Calculated properties

Compound  Symmetry  Case  Theory  Result  observed
zinc blende ZnO  -  -  PBE  VRH shear modulus G 39.87 GPa; VRH-averaged elastic modulus E 108.6 GPa; stiffness matrix element C11 157.1 GPa; stiffness matrix element C12 117.7 GPa; stiffness matrix element C44 63.68 GPa; polycrystalline Poisson's ratio ν (Hill average) 0.362  ZnO (P63mc): Young's modulus = 122 GPa (single crystal); ZnO (hexagonal, P63mc): shear modulus = 45 GPa (293 K, polycrystal average from single-crystal data), Poisson's ratio = 0.358 (293 K, polycrystal average from single-crystal data)
WO2F2 (tungsten dioxydifluoride)  Cmcm  -  r2SCAN+rVV10  volume 12.4 A^3/atom  -
PbHfO3 (lead hafnium oxide)  Amm2  -  HSE06  computed energy band gap 3.21 eV  PbHfO3 (perovskite, Pbam): band gap = 3.4 eV (optical measurement)
CsVTeO6  Ima2  -  r2SCAN+U  theoretical density 5.27 g/cm³; E_hull (compound itself excluded from the hull) -27 meV per atom  -
MgTi2O4  R3m  -  r2SCAN  formation energy from the elements -3.10 eV/atom  -
ordered Hf1.5Zr1.5O  P312  2 + 2 superlattice  PBEsol  formation energy from the elements -1.48 eV/atom  -
SrMg4Sb  Cmcm  -  PBEsol  theoretical density 3.28 g/cm³; electronic DOS g(EF) 0.43 per eV per atom  -
AlSb (dopant: Zn, doping density: 10^20.15/cm³, growth: 900 °C at anion share 0.67)  -  -  HSE (33% exact exchange) defect energies in mass action  log10 of the hole concentration in cm⁻³ 20.14; supersaturation expressed as a chemical potential difference -0.0873 eV  -
MnFe2O4  Imma  -  HSE06  formation energy from the elements -1.82 eV/atom  MnFe2O4 (cubic, Fd-3m): formation enthalpy = -1228.8 kJ/mol (298 K)
CdO (cadmium monoxide)  Fm-3m  +1.5% biaxial strain in the (111) plane  r2SCAN  wavenumber of the lowest-lying optical phonon at the Brillouin zone centre (negative if imaginary) 245.3 cm-1  -
Nb2Pd3S8  Pbam  -  an independent-particle absorption spectrum (r2SCAN, shifted to HSE06's gap)  electronic contribution to the relative permittivity at the independent-particle level 11.72; long-wavelength birefringence in the independent-particle approximation 0.193; n(0) (IPA) 3.42; polarization-dependent absorption edge shift 0.31 eV; computed absorption onset offset E_onset − Eg 0.12 eV  -
BaSiH2  Pnma  -  r2SCAN  theoretical density 3.80 g/cm³; E_hull (compound itself excluded from the hull) 27 meV per atom; cohesive energy 3.29 eV/atom  -
NaAgZr2F11  C2/m  -  r2SCAN  theoretical density 3.77 g/cm³; E_hull (compound itself excluded from the hull) 27 meV per atom; cohesive energy 5.03 eV/atom  -
Li4CdP2  R3m  -  HSE06  computed energy band gap 1.84 eV  -
SnS2 (stannic sulfide)  P4_2/nmc  (001) surface  r2SCAN+rVV10  VBM depth below vacuum (semi-local functional) 6.36 eV; surface χ (semilocal DFT) 4.93 eV  SnS2 (2H polytype, hexagonal layered, P-3m1): surface ionisation energy = 6.44 eV (single crystal, (001) face, 300 K, XPS valence band and secondary electron cut-off), surface electron affinity = 4.16 eV (single crystal, (001) face, 300 K, IPES and XPS secondary electron cut-off)
CdBeSi2O6  C222  -  r2SCAN, of the electrons alone, at long wavelengths  refractive index (RI) 1.631; birefringence Δn 0.074  -